{"formula": "Cd₂TiSnO₆", "sg": "P2₁/c", "xc": "HSE06, on the structure from HSEsol, of the electrons alone, at long wavelengths", "refractive index n (HSE06)": 2.192, "optical birefringence from the HSE06 hybrid functional": 0.025}
{"formula": "manganese metatitanate-I", "measured": "refractive index = 2.21 (at 589 nm, along c), size of the birefringence = 0.27 (pyrophanite, at 589 nm)", "xc": "HSE06, on the structure from r²SCAN+U, of the electrons alone, at long wavelengths", "refractive index n (HSE06)": 2.248, "optical birefringence from the HSE06 hybrid functional": 0.175}